r²SCAN shifted to the HSE06 gap gives Ag<sub>3</sub>(SO<sub>4</sub>)Cl (space group P-43m) an E<sub>onset</sub> (direct absorption, α = 10/μm) of 5.11 eV, a direct absorption coefficient at 589 nm of 0.00 per μm and an ideal solar cell efficiency for a 0.5 μm thick absorber with direct absorption only of 0.0 %.
r²SCAN+U gives MgMnSbO6 (space group P-31c) a root-mean-square displacement of Mg along one axis at 0 K of 0.054 angstrom, a root-mean-square displacement of Mn along one axis at 0 K of 0.038 angstrom, a root-mean-square displacement of Sb along one axis at 0 K of 0.033 angstrom and a root-mean-square displacement of O along one axis at 0 K of 0.055 angstrom.
r2SCAN gives hafnium diphosphide (space group Pnma) a shear modulus of elasticity of 94.0 GPa, a Young's modulus of elasticity of 229 GPa, a Poisson ratio of 0.22, a density ρ of 8.11 g cm⁻³, a bulk modulus B of 136 GPa and an A<sub>U</sub> of 0.17. As measured, HfP2 (Pnma) has a density of 8.165 g/cm³ (X-ray).
r2SCAN gives In<sub>2</sub>Al<sub>3</sub>N<sub>3</sub>P<sub>2</sub> (space group R3m) (+3% uniaxial strain along [0001]) a mean ε<sub>trans</sub> of -0.736 %.
r²SCAN+D3(BJ) predicts that K<sub>2</sub>CdSnCl<sub>6</sub> (space group R3) has an electron effective mass of 0.47 m_0.
LDA predicts that ordered Ga<sub>0.25</sub>Al<sub>0.75</sub>Sb (space group P-43m) has a volume of 28.2 Å^3/atom.
r2SCAN gives W<sub>3</sub>NbC<sub>2</sub>N<sub>2</sub> (space group Pmm2) an E<sub>f</sub> of -0.42 eV per atom.
PBEsol+SOC gives UFe3B2 (space group P6/mmm) (+1.5% (0001) biaxial strain) a volume of 10.5 Å^3/atom. Measurements on unstrained UFe3B2 (P6/mmm) find a volume of 11.04 Å³/atom (diffraction).
HSE06+SOC gives holes in YHfSbO<sub>6</sub> (space group P-31c) (remark: The holes are so heavy that they may hop rather than move in bands, which the calculation assumes) a S at carrier concentration 1e+18 cm⁻³ and T = 300 K of 813 uV/K, a S at carrier concentration 1e+19 cm⁻³ and T = 300 K of 615 uV/K, a S at carrier concentration 1e+20 cm⁻³ and T = 300 K of 417 uV/K and a S at carrier concentration 1e+21 cm⁻³ and T = 300 K of 222 uV/K.
r2SCAN predicts that MgHf<sub>8</sub> (space group I4/mmm) has a principal EFG component V<sub>zz</sub> at the Mg site of -0.33 ×10²¹ V/m², a quadrupole asymmetry parameter for magnesium of 0.00, a magnitude of e²qQ/h at the Mg site of 1.58 MHz and a highest-frequency Mg NQR line of 0.475 MHz.
AMSET without the carriers' screening of phonons (r²SCAN's bands fitted to HSE06's, with spin-orbit coupling) gives CaPb<sub>4</sub>Te<sub>5</sub> (space group I4/m) (temperature: 600, bands: hse06, carriers: holes, doping: 19) a Seebeck coefficient calculated with AMSET at 600 K and a hole concentration of 10¹⁹ cm⁻³ of 392 uV/K, a maximum p-type power factor at 600 K from AMSET of 24.6 μW/(cm K²), a p-type PF_max (AMSET, best axis, 600 K) of 25.3 μW/(cm K²), a p-type power factor anisotropy at 600 K (AMSET, best-axis peak over worst-axis value at the same doping) of 1.1 and a peak p-type ZT at 600 K with an assumed lattice thermal conductivity of 0.97.
HSE06 gives Li<sub>3</sub>CuFe<sub>2</sub>O<sub>6</sub> (space group C2/m) a theoretical E<sub>g</sub> of 2.08 eV.
r2SCAN gives Na<sub>3</sub>Cr<sub>3</sub>TaSe<sub>8</sub> (space group R-3m) a saturation magnetic polarisation J<sub>s</sub> of 0.35 T and a degree of spin polarisation at the Fermi energy of 100 %.
r²SCAN+rVV10 gives Pt<sub>6</sub>Si<sub>5</sub> (001) deposited on niobium diantimonide (10-1) a separation work of 1.92 J/m², a minimum atom–atom distance between film and substrate of 2.64 angstrom and a contact potential of 0.237 eV.
r2SCAN gives CrCo<sub>5</sub>As (space group P4/mmm) a (ρλ)_max (worst transport axis) of 77.8 ×10⁻¹⁶ Ω m².
r²SCAN+U predicts that Sr2MnMoO6 (space group P21/c) has a largest local moment of 4.16 μB, a saturation magnetic polarisation J<sub>s</sub> of 0.00 T and an energy gain of the FM state over the most stable alternative spin configuration of -14 meV per magnetic atom. As measured, it has an ordered moment of 4.17 μB (for Mn, 1.8 K, neutron powder diffraction).
r²SCAN+rVV10 predicts that EuBi<sub>3</sub>O<sub>4</sub>Cl<sub>4</sub> (space group Pmm2) has an E<sub>f</sub> of -1.89 eV per atom.
r2SCAN predicts that MgAlCrS<sub>4</sub> (space group Imma) has a root-mean-square displacement of Mg along one axis at 298 K of 0.091 angstrom, a root-mean-square displacement of Al along one axis at 298 K of 0.087 angstrom, a root-mean-square displacement of Cr along one axis at 298 K of 0.076 angstrom and a root-mean-square displacement of S along one axis at 298 K of 0.082 angstrom.
r2SCAN predicts that the point defect Vac<sub>F</sub><sup>0</sup> in Cs<sub>2</sub>HgF<sub>4</sub> (space group I4/mmm) (site 4e at 0 0 0.15, F-rich) has an E<sub>f</sub> of 4.07 eV.
DD-r²SCANH+SOC gives ordered AgTa<sub>0.25</sub>Nb<sub>0.75</sub>O<sub>3</sub> (space group Im-3m) a theoretical E<sub>g</sub> of 3.12 eV.
r²SCAN+rVV10 predicts that the (001) surface of SnSbTe<sub>3</sub> (space group P2<sub>1</sub>/m) has a γ<sub>surf</sub> of 0.18 J/m².
r²SCAN+U predicts that BiCoSbO<sub>6</sub> (space group P4<sub>2</sub>nm) (at 600 K) has a Λ<sub>median</sub> of heat-carrying phonons of 31 nm, a median group velocity of heat-carrying phonons of 3.1 km/s and a median phonon lifetime (heat-carrying modes) of 8.7 ps.
HSE06 gives P on Si's site in K-phase YSiO2N (space group C2/c) (site 8f at 0.08 0.17 0.63) (remark: By its imaginary polar vibration the perfect crystal would distort at 0 K, and these numbers are for the undistorted form) a (+/−) defect level above the top of the valence band of 4.44 eV and a (+/−) defect level below the bottom of the conduction band of 1.33 eV.
PBEsol on HSE06 bands gives holes in sinoite (disilicon dinitride oxide) a multivalley density of states effective mass (300 K) of 2.7 m_0, an effective density of states N<sub>eff</sub> at 300 K of 11 ×10¹⁹ per cm³, a S (model, 1e18 cm⁻³, 300 K) of 570 uV/K, a modelled peak thermoelectric power factor at 300 K of 5.2 μW/(cm K²), an ε<sub>inf</sub> of 3.10 and a static dielectric constant of 5.9.
r2SCAN predicts that SrAg2Pd (space group Cmcm) has an average DOS within approximately ±0.2 eV of the Fermi level of 0.308 states/eV per atom.
r²SCAN+rVV10 predicts that P-6m2 MoP(10-11) on I-42d CuAlS2(101) (remark: this method failed a lab check: work of separation) has a separation work of 1.47 J/m².
r²SCAN+U gives Cs<sub>3</sub>Rb<sub>2</sub>NpF<sub>9</sub> (space group P-3m1) an electron occupation of the 5f subshell per neptunium atom of 3.7, a centroid of the occupied Np 5f PDOS (E<sub>VBM</sub> = 0) of -0.81 eV, an electron occupation of the 2p subshell per fluorine atom of 5.7 and a centroid of the occupied F 2p PDOS (E<sub>VBM</sub> = 0) of -2.83 eV.
r2SCAN gives Ba<sub>2</sub>SrF<sub>6</sub> (space group Immm) a phonon free energy at 50 K of 35 meV per atom, a phonon free energy at 100 K of 32 meV per atom, a phonon free energy at 200 K of 16 meV per atom, a phonon free energy at 298 K of -11 meV per atom, a phonon free energy at 600 K of -135 meV per atom and a phonon free energy at 1000 K of -358 meV per atom.
r²SCAN+rVV10 predicts that the point defect Zn<sub>Mg</sub> (4-fold site) in magnesium germanide (space group P31m) (1 in 18) (remark: doubtful: it includes the strain energy of another functional's geometry) has a substitution energy E<sub>sub</sub> of 0.41 eV.
r2SCAN predicts that Rb<sub>2</sub>GeH<sub>2</sub> (space group P-1) (wavelength: 555, thickness: 200) has a CIE a* of -1, a b* of -1, a chroma of 1, a total solar absorptance of a smooth, flat surface of 73 % and a hyperbolic bandwidth of 0.20 eV.
HSE06 without dispersion (on r²SCAN+rVV10's structures) gives PdSnTe<sub>3</sub> (space group R-3m) (scheme: MBD-FI, parts: layers) a HSE06 interlayer binding energy without van der Waals correction of 8.6 meV Å⁻².
r2SCAN predicts that ordered Mg<sub>2</sub>PdGe<sub>0.5</sub>Si<sub>0.5</sub> (space group P-6m2) has a principal EFG component V<sub>zz</sub> at the Ge site of 15.2 ×10²¹ V/m², a quadrupole asymmetry parameter for germanium of 0.00, a magnitude of e²qQ/h at the Ge site of 72.2 MHz, a highest-frequency Ge NQR line of 12.0 MHz, a principal EFG component V<sub>zz</sub> at the Si site of 5.51 ×10²¹ V/m² and a quadrupole asymmetry parameter for silicon of 0.00.